Within GFN1-xTB (tight binding), trigonal In₂GaN₃ (P-3m1, No. 164) (biaxial ε∥ = +3%, (0001) plane) (remark: without LO-TO splitting) is found to have a maximum zone-center phonon frequency (no LO-TO splitting) of 345 cm-1.

tetragonal Pt₂Si (under an applied pressure of 3 GPa) was studied in PBEsol, where its lowest optical phonon frequency at Γ (imaginary shown as negative) equals 141.8 cm-1, its phonon-limited basal-plane resistivity at 300 K equals 4.529 μΩ cm, its c-axis electron-phonon resistivity at 300 K equals 3.375 μΩ cm, its dimensionless electron–phonon coupling λel-ph equals 0.261 and its 300 K electron mean free path equals 37.26 nm. In the lab, Pt2Si (I4/mmm) shows a resistivity of 35.2 μΩ cm (film, 295 K, four-point probe).

trigonal AlBP₂ (P3m1, No. 156) (-1.5% [1-100] uniaxial strain) was studied in HSE06, where its theoretical Eg^dir equals 2.035 eV.

Within r2SCAN, orthorhombic RaSrTh₂O₆ (Pmn2₁, No. 31) is found to have an E_f of -3.58 eV/atom.

orthorhombic NbPSe (Immm, No. 71) was studied in HSE06, where its magnetization M equals 0.00 μB per atom.

rosiaite-type PbSb₂O₆ was studied in AM05, where its effective mass of electrons equals 0.41 mₑ.

rhombohedral Sc₂CF₂ (R-3m, No. 166) was studied in a learned potential, quasi-harmonic to first order, on a structure that the potential relaxed and DFT didn't, where its mean linear thermal expansivity at 300 K calculated with a machine-learned force field (MLFF) equals 12.6 ×10⁻⁶ K⁻¹, its Grüneisen γ (300 K, ML potential) equals 0.41, its thermal pressure coefficient at 300 K from a machine-learning potential equals 1.03 MPa/K, its linear thermal expansion coefficient along the a axis at 300 K from a machine-learning potential equals 9.7 ×10⁻⁶ K⁻¹, its b-axis CTE at 300 K (ML potential) equals 9.7 ×10⁻⁶ K⁻¹ and its αc (300 K, MLIP) equals 18.2 ×10⁻⁶ K⁻¹.

A neutral vacant Zr site in monoclinic ZrTiSi₂ (P2₁/m, No. 11) (32-atom supercell) was studied in LDA, where its electronic density of states near the Fermi level (within about 0.4 eV) equals 0.454 states/eV per atom.

Within r2SCAN, orthorhombic LaTi₃SnSb₃ (Fmmm, No. 69) is found to have a magnetization M of 0.00 μB per atom.

hexagonal LaNiPH₂ (P6₃/mmc, No. 194) was studied in PBEsol, at 300 K with vibrations, where its V(300 K) from PBEsol including phonons equals 12.00 Å³ per atom.

Within PET-OMAD-S (machine-learned potential), orthorhombic W₂MoSi₆ (C222, No. 21) (applied [100]–[001] shear of +2.25%) is found to have a strain energy of 2.590 meV atom⁻¹ and a shear component of the stress tensor of 2.821 GPa.

orthorhombic Ga (Cmce, No. 64) was studied in r2SCAN (remark: without LO-TO splitting), where its maximum zone-center phonon frequency (no LO-TO splitting) equals 240 cm-1. In the lab, it shows a highest zone-centre phonon of 246 cm⁻¹ (Raman scattering).

wurtzite BN was studied in GFN1-xTB (tight binding) (remark: doubtful), where its effective mass of electrons equals 1.34 mₑ.

LuOCl (Pmmn) was studied in r2SCAN, where its crystal density equals 5.75 g/cm3, its E_hull (compound itself excluded from the hull) equals 56 meV atom⁻¹ and its E_coh per atom equals 6.11 eV/atom.

Within r²SCAN+rVV10, tetragonal V₃O₂F₄ (P4₁2₁2, No. 92) is found to have a crystal density of 4.31 g/cm3, an E_hull (compound itself excluded from the hull) of -5 meV atom⁻¹ and an E_coh per atom of 5.70 eV/atom.

A freestanding sheet of hexagonal GaS (P-6m2, No. 187) (4-layer stack) was studied in PET-MAD-S 1.6+D3(BJ) (machine-learned potential), where its energy of cleavage equals 0.31 J m-2.